{"compound": "hexagonal Ga3 Pd1 Pt2 Sc3", "space_group": "P-62m, no. 189", "method": "r²SCAN", "hull distance [meV per atom]": 0.0, "crystal binding energy relative to isolated atoms [eV/atom]": 5.09, "Fermi-level density of states [per eV per atom]": 0.58, "band value of the electronic specific heat coefficient [mJ/(mol K²)]": 12.42, "crystallographic density Dx [g/cc]": 9.04, "formation energy with SOC [eV/atom]": -1.076}
{"compound": "Sr2AlZrS5", "space_group": "Cmc21", "method": "r²SCAN", "hull distance [meV per atom]": 65, "crystal binding energy relative to isolated atoms [eV/atom]": 5.01, "Fermi-level density of states [per eV per atom]": 0.25, "band value of the electronic specific heat coefficient [mJ/(mol K²)]": 5.40, "crystallographic density Dx [g/cc]": 3.66}
{"compound": "B20 NiSi", "experimental value": "NiSi (Pnma): Sommerfeld coefficient 1.73 mJ/(mol K²)", "method": "r²SCAN", "electron-phonon coupling strength": 0.24, "share of the total EPC constant due to the three lowest-frequency phonon branches [%]": 34, "Tc [K]": 0.00, "Tc^aniso [K]": 0.00, "electronic specific heat coefficient γ including electron-phonon enhancement [mJ/(K² mol of formula units)]": 1.6, "spin-summed density of states at the Fermi energy [per eV per atom]": 0.27}
{"compound": "TiSn2Se6", "space_group": "P-31m", "system": "on the lattice of TiSn2S6", "method": "PBEsol+DMFT", "Sommerfeld coefficient γ [mJ/(mol K²)]": 3.204}
{"compound": "monoclinic Nb2 O6 Y1", "space_group": "C2/m, no. 12", "system": "(010) face, 3.8 Å thick", "method": "PBEsol+DMFT", "Sommerfeld coefficient γ [mJ/(mol K²)]": 10.368}
{"compound": "rhombohedral K4 N6 O12 Ru1", "space_group": "R-3, no. 148", "method": "r²SCAN", "molar heat capacity at constant volume at 50 K [J/(mol K)]": 120, "molar heat capacity at constant volume at 100 K [J/(mol K)]": 237, "molar heat capacity at constant volume at 200 K [J/(mol K)]": 340, "molar heat capacity at constant volume at 298 K [J/(mol K)]": 396, "molar heat capacity at constant volume at 600 K [J/(mol K)]": 490, "molar heat capacity at constant volume at 1000 K [J/(mol K)]": 536}
{"compound": "tetragonal Ir4 Mg3 Ta1", "space_group": "P4/mmm, no. 123", "method": "r²SCAN", "hull distance [meV per atom]": 0.0, "crystal binding energy relative to isolated atoms [eV/atom]": 5.82, "Fermi-level density of states [per eV per atom]": 0.22, "band value of the electronic specific heat coefficient [mJ/(mol K²)]": 4.08, "crystallographic density Dx [g/cc]": 14.16, "formation energy with SOC [eV/atom]": -0.602}
{"compound": "monoclinic ordered AgBr1.5Cl0.5", "space_group": "Pm, no. 6", "method": "r2SCAN+rVV10", "hull distance [meV per atom]": 21, "crystal binding energy relative to isolated atoms [eV/atom]": 2.38, "Fermi-level density of states [per eV per atom]": 0.47, "band value of the electronic specific heat coefficient [mJ/(mol K²)]": 3.36, "crystallographic density Dx [g/cc]": 5.15}
{"compound": "tetragonal Al2 Ru1", "space_group": "I4/mmm, no. 139", "method": "PBEsol+DMFT", "Sommerfeld coefficient γ [mJ/(mol K²)]": 0.633}
{"compound": "tetragonal Cd1 La2 Si2", "space_group": "P4/mbm, no. 127", "method": "r²SCAN", "hull distance [meV per atom]": 0.0, "crystal binding energy relative to isolated atoms [eV/atom]": 4.36, "Fermi-level density of states [per eV per atom]": 0.42, "band value of the electronic specific heat coefficient [mJ/(mol K²)]": 4.90, "crystallographic density Dx [g/cc]": 5.85}
{"compound": "rhombohedral Al3 Fe1 Y1 Zr1", "space_group": "R3m, no. 160", "method": "PBEsol+DMFT", "Sommerfeld coefficient γ [mJ/(mol K²)]": 29.130}
{"compound": "V5Fe6Zn", "space_group": "Immm", "method": "r²SCAN", "hull distance [meV per atom]": 83, "crystal binding energy relative to isolated atoms [eV/atom]": 4.44, "Fermi-level density of states [per eV per atom]": 0.88, "band value of the electronic specific heat coefficient [mJ/(mol K²)]": 25.0, "crystallographic density Dx [g/cc]": 7.15}
{"compound": "tetragonal Au2 Ca1 Ga1 Ge1", "space_group": "P4/nmm, no. 129", "method": "r²SCAN", "hull distance [meV per atom]": 20, "crystal binding energy relative to isolated atoms [eV/atom]": 3.67, "Fermi-level density of states [per eV per atom]": 0.41, "band value of the electronic specific heat coefficient [mJ/(mol K²)]": 4.80, "crystallographic density Dx [g/cc]": 9.45, "formation energy with SOC [eV/atom]": -0.566}
{"compound": "orthorhombic C1 Co2 Eu2 Ge1", "space_group": "Immm, no. 71", "method": "r²SCAN", "hull distance [meV per atom]": 62, "crystal binding energy relative to isolated atoms [eV/atom]": 4.53, "Fermi-level density of states [per eV per atom]": 0.74, "band value of the electronic specific heat coefficient [mJ/(mol K²)]": 10.44, "crystallographic density Dx [g/cc]": 7.64}
{"compound": "rhombohedral B4 Ga3 La1 O12", "space_group": "R32, no. 155", "method": "r²SCAN", "molar heat capacity at constant volume at 50 K [J/(mol K)]": 36, "molar heat capacity at constant volume at 100 K [J/(mol K)]": 116, "molar heat capacity at constant volume at 200 K [J/(mol K)]": 238, "molar heat capacity at constant volume at 298 K [J/(mol K)]": 312, "molar heat capacity at constant volume at 600 K [J/(mol K)]": 422, "molar heat capacity at constant volume at 1000 K [J/(mol K)]": 466}
{"compound": "orthorhombic Cu1 Na2 S4 Sb1", "space_group": "Amm2, no. 38", "method": "PBEsol+DMFT", "Sommerfeld coefficient γ [mJ/(mol K²)]": 8.504}